DFT results

- zirconium iodide (ZrI$_2$) (space group R3m, no. 160): derived from AMSET without the carriers' screening of phonons (r2SCAN's bands fitted to HSE06's, with spin-orbit coupling), and from the phonons' Boltzmann equation (r2SCAN+rVV10) peak figure of merit with holes at 900 K for the lattice scaled from 300 K 1.564
- Zn(AsF6)2 (space group P-1), electrons: r2SCAN + SOC highest power factor over relaxation time (300 K) 3.6 ×10¹⁰ W/(m K² s), highest power factor over relaxation time (600 K) 9.8 ×10¹⁰ W/(m K² s), highest power factor over relaxation time (900 K) 17 ×10¹⁰ W/(m K² s)
- titanium niobium aluminum carbide (Ti$_3$NbAl$_2$C$_2$) (space group P3m1, no. 156), (10-10)-oriented surface, outermost layer Al (out of Ti$_2$Al), subsurface TiNb (out of TiNbAl) and 2 C and, on the other side, outermost layer Al (out of TiNbAl), subsurface 2 Ti (out of Ti$_2$Al) and 2 C: r2SCAN mean surface energy 2.11 J/m², mean tensile surface stress averaged over directions 1.3 N/m
- FeNi$_2$ intermetallic (space group Pnma, no. 62): r2SCAN + SOC spin magnetisation 1.58 T [experiment: FeNi2 (alloy, Fm-3m): saturation moment per atom 1.444 μB (2 K, SQUID)]
- La$_3$SbN$_2$(011) (space group Pmmn, no. 59), outermost layer Sb, subsurface 2 La: r2SCAN filled surface states above valence top 0.11 eV, tensile surface stress averaged over directions 1.0 N/m
- potassium lithium gallium fluoride (K$_2$LiGaF$_6$) (space group Fm-3m, no. 225), barium-on-potassium substitution, in the growth limit that most favours this defect: r2SCAN with HSE06 band edges formation energy with Fermi level in mid gap -0.97 eV
- NiP2 (space group Pnnm): PBEsol density 4.97 g/cm³, energy above competing phases 6 meV/atom, states at Fermi level 0.24 per eV per atom [experiment: NiP2 (C2/c): density 4.62 g/cm³]
- ZnO2 (space group Pa-3), +1% biaxial strain in the (110) plane, other dimensions held: r2SCAN lowest optical phonon at the zone centre (negative if imaginary) 130.2 cm⁻¹, mean electronic relative permittivity 3.799, long-wavelength refractive index (mean over directions) 1.949
- indium gallium vanadium oxide (InGaV$_2$O$_8$) (space group C2/m, no. 12): r2SCAN (remark: doubtful) electron effective mass 3.17 m_e
- barium palladium fluoride (BaPd$_3$F$_9$) (space group C222$_1$, no. 20): r2SCAN shifted to the HSE06 gap computed onset above band gap 0.00 eV, onset of direct absorption at 10 per μm 1.13 eV, direct absorption at 589 nm 1.2 per μm, efficiency of an ideal solar cell 0.5 μm thick by direct absorption 25.2 %
- AgCuSb$_2$Se$_4$ (space group C2, no. 5): r2SCAN+rVV10 vibrational free energy (50 K) 19 meV/atom, vibrational free energy (100 K) 11 meV/atom, vibrational free energy (200 K) -18 meV/atom, vibrational free energy (298 K) -59 meV/atom, vibrational free energy (600 K) -228 meV/atom, vibrational free energy (1000 K) -513 meV/atom
- CoPO$_4$·H$_2$O (space group C2/c, no. 15): r2SCAN+U hole mass (at 14° from c) 2.0 m_e, hole mass (along b) 2.1 m_e, hole mass (at 14° from the normal to the bc plane) 10 m_e
- crystalline Nb$_3$MoC$_4$ in contact with amorphous ZrO$_2$, interfacial oxygen 2 nm⁻²: r2SCAN (remark: a learned potential made the glass) work function of the parted electrode 5.489 eV, unrelaxed work of separation 3.343 J/m²
- Sc3IrRhPb (space group I4/mmm), I4/mmm order with 100% unlike pairs: LAK computed band gap 0.00 eV
- TaAu intermetallic (space group P4/mmm, no. 123): HSE06 computed band gap 0.00 eV
- lithium neodymium promethium telluride (Li$_3$NdPm$_2$Te$_6$) (space group C2/m, no. 12): r2SCAN+rVV10 (remark: 4f levels left out) computed band gap 1.02 eV
- zirconium titanium niobium nitride (ZrTiNb$_2$N$_4$) (space group P3m1, no. 156), (11-20)-oriented surface, 7.5-Å-thick slab: MS-B86bl (remark: doubtful: it includes the strain energy of another functional's geometry) surface energy 2.45 J/m2
- NaW$_2$O$_2$Cl$_6$ (space group Imm2, no. 44): r2SCAN+U+rVV10 formation energy -1.51 eV/atom
- A15 Mo$_3$Si, with the lattice vectors of Mo$_3$Al: PBEsol (remark: doubtful) density of states within about 0.2 eV of the Fermi level 0.435 states/eV per atom
- nickel platinum nitride (Ni$_3$PtN) (space group Pm-3m, no. 221): MACE-MPA-0 (machine-learned potential) shear modulus (Hill average) 75.58 GPa, Young's modulus (Hill average) 203.4 GPa, elastic constant C11 316.7 GPa, elastic constant C12 170.8 GPa, elastic constant C44 77.39 GPa, Poisson's ratio (Hill average) 0.345
- Sc2AsO (space group R-3m): r2SCAN (remark: metallic, and in good metals electrons carry most of the heat) electronic thermal conductivity by Wiedemann Franz at 300 K 8.1 W/(m K), bulk over shear modulus 1.81, longitudinal sound speed 6.59 km/s, transverse sound speed 3.72 km/s, mean sound speed 4.14 km/s, Debye temperature 495 K, minimum lattice thermal conductivity 1.3 W/(m K)
- La$_8$CoRuRh$_2$ intermetallic (space group P2/m, no. 10): r2SCAN mean Bader charge (La) 0.97 e, mean Bader charge (Co) -1.77 e, mean Bader charge (Ru) -2.06 e, mean Bader charge (Rh) -1.98 e
- NiIrGe2 (space group Pmn21): r2SCAN elastic constant (C44) 120 GPa, elastic constant (C55) 80.8 GPa, elastic constant (C66) 105 GPa
- YZnSn$_2$ intermetallic (space group P4/nmm, no. 129), (100)-oriented surface, 8.6-Å-thick slab: r2SCAN work function 3.93 eV